Calculated properties

ScOF (Pbca, no. 61) / DFT (r2SCAN) / volume per atom: 11 A^3/atom [measured: ScOF (P21/c): volume 11.46 Å³/atom (diffraction)]
Sn3Fe5Ca3O16 (Pm, no. 6) / r2SCAN+U / volume per atom: 12 A^3/atom
InSr (Fdd2, no. 43) / r2SCAN+rVV10 / volume per atom: 34 A^3/atom
YCaSiO3N (Pnma, no. 62) / DFT (r2SCAN) / volume per atom: 14 A^3/atom
Zn2MgHgTe4 (Pm, no. 6) / DFT (r2SCAN) / volume per atom: 31 A^3/atom
D024 ZrPt3 (P63/mmc) / r2SCAN+rVV10 / volume per atom: 16 A^3/atom [measured: ZrPt3 (Pm-3m): volume 15.88 Å³/atom (diffraction)]
Co5NiSe8 (F-43m) / DFT (PBEsol) / volume per atom: 16 A^3/atom
Au5Cr (C2/m, no. 12) / DFT (r2SCAN) / volume per atom: 17 A^3/atom
MgSiAsP (I212121, no. 24) / DFT (PBEsol) / volume per atom: 22 A^3/atom
Al2Ag3PdZr2 (P3m1, no. 156) / DFT (r2SCAN) / volume per atom: 18 A^3/atom
galena (PbS) (Fm-3m, no. 225) / r2SCAN+D4 / volume per atom: 26 A^3/atom [measured: volume 25.98 Å³/atom (200 K, diffraction)]
NaCuHgHfSSe3 (P1) / DFT (PBEsol) / volume per atom: 26 A^3/atom
TiTaGe2Si2 (C2/m, no. 12) / DFT (PBEsol) / volume per atom: 15 A^3/atom
Sn3SeTe2 (P3m1, no. 156) / DFT (r2SCAN) / volume per atom: 31 A^3/atom
BaCu2TiS4 (I222) / MACE-MPA-0 (machine-learned potential) / volume per atom: 24 A^3/atom
Sn6Ti3HfO20 (Cmmm, no. 65) / DFT (r2SCAN) / volume per atom: 12 A^3/atom
Al2MnTe4 (P-42m, no. 111) / r2SCAN+rVV10 / volume per atom: 31 A^3/atom
SnGa14In (Amm2, no. 38) / DFT (r2SCAN) / volume per atom: 20 A^3/atom
Sr2CN2I2 (C2/m, no. 12) / PET-OMAD-S (machine-learned potential) / volume per atom: 28 A^3/atom
LaSbO4 (C2/c, no. 15) / hybrid DFT (HSE06) / volume per atom: 14 A^3/atom
Pt2NiW (I4/mmm, no. 139) / DFT (r2SCAN) / volume per atom: 14 A^3/atom
Fr5CuBi2 (R-3m) / r2SCAN+rVV10 / volume per atom: 47 A^3/atom
Y8As3Se4 (C2/m, no. 12) / r2SCAN+rVV10 / volume per atom: 25 A^3/atom
PaLaC2 (R-3m, no. 166) / DFT (r2SCAN) / volume per atom: 18 A^3/atom
Tl3CmCl6 (P21/c, no. 14) / r2SCAN+rVV10 / volume per atom: 31 A^3/atom
C6H4BBrO2 (C2/c, no. 15), (001)-plane biaxial strain: -0.75% / rVV10 / volume per atom: 11 A^3/atom [measured: unstrained C6H4BBrO2 (C2/c): volume 12.09 Å³/atom (120 K, diffraction)]
Mg4CdO5 (I4/mmm, no. 139) / DFT (r2SCAN) / volume per atom: 10 A^3/atom
kotoite-type Ni3B2O6 / DFT (r2SCAN) / volume per atom: 9 A^3/atom [measured: volume 9.07 Å³/atom (diffraction)]
Li2NaBP2O8 (P-1, no. 2) / r2SCAN+rVV10 / volume per atom: 10 A^3/atom [measured: volume 10.50 Å³/atom (293 K, diffraction)]
Cd2Na2RbCsO4 (C2, no. 5) / DFT (PBEsol) / volume per atom: 18 A^3/atom
DyHCl2 (P63/mmc, no. 194) / r2SCAN+rVV10 / volume per atom: 19 A^3/atom
Ga2Zn2YCa (P-3m1, no. 164), (0001)-plane biaxial strain: +1% / PET-MAD-S 1.6 (machine-learned potential) / volume per atom: 21 A^3/atom